{"formula": "Mo3PTe3", "sg": "P63/m", "case": "element: Te", "xc": "a learned potential, harmonic, on a structure that the potential relaxed and DFT didn't", "ω_upper/ω_lower of the lowest phonon gap (MLIP, 1 if none)": 1.36, "ZPE (MLIP) [meV per atom]": 32.9, "harmonic lattice entropy at 298 K from ML force field phonons [J/(mol K)]": 233.1, "average vibrational frequency of Te from a machine-learning potential [cm⁻¹]": 135, "one-dimensional root-mean-square displacement of tellurium at 298 K (MLIP) [Å]": 0.078}
{"formula": "tetragonal NbRu2Al", "sg": "P4/mmm, No. 123", "xc": "PBEsol", "lowest Γ-point phonon frequency excluding acoustic modes (imaginary reported as negative) [cm⁻¹]": 159.1, "directionally averaged linear coefficient of thermal expansion (CTE) at 300 K [10⁻⁶/K]": 6.593, "linear thermal expansion coefficient perpendicular to the c axis at 300 K [10⁻⁶/K]": 6.422, "αc at 300 K [10⁻⁶/K]": 6.936, "Grüneisen γ(300 K)": 1.796, "CP(T = 300 K) [J/(mol K)]": 92.60}
{"formula": "monoclinic FePO4", "sg": "P21/c", "xc": "a learned potential, quasi-harmonic to first order, at constant pressure, on a structure that the potential relaxed and DFT didn't", "molar heat capacity Cp at 300 K using a machine-learning force field [J/(mol K)]": 97.8}
{"formula": "alpha-Mg3Sb2", "case": "pressure: 1 GPa", "xc": "PBEsol", "lowest Γ-point phonon frequency excluding acoustic modes (imaginary reported as negative) [cm⁻¹]": 75.95, "directionally averaged linear coefficient of thermal expansion (CTE) at 300 K [10⁻⁶/K]": 15.56, "Grüneisen γ(300 K)": 1.489, "CP(T = 300 K) [J/(mol K)]": 120.45, "S(298.15 K) [J/(mol K)]": 181.80, "lab value": "Mg3Sb2 (P-3m1) at ambient pressure: linear thermal expansion coefficient 22.3 10⁻⁶/K (polycrystal, 300 to 773 K, dilatometry); Mg3Sb2 (hexagonal, P-3m1) at ambient pressure: standard entropy 136.6 J/(mol K) (298 K); Mg3Sb2 (α, P-3m1) at ambient pressure: heat capacity 29.862 cal/(mol K) (298 K)"}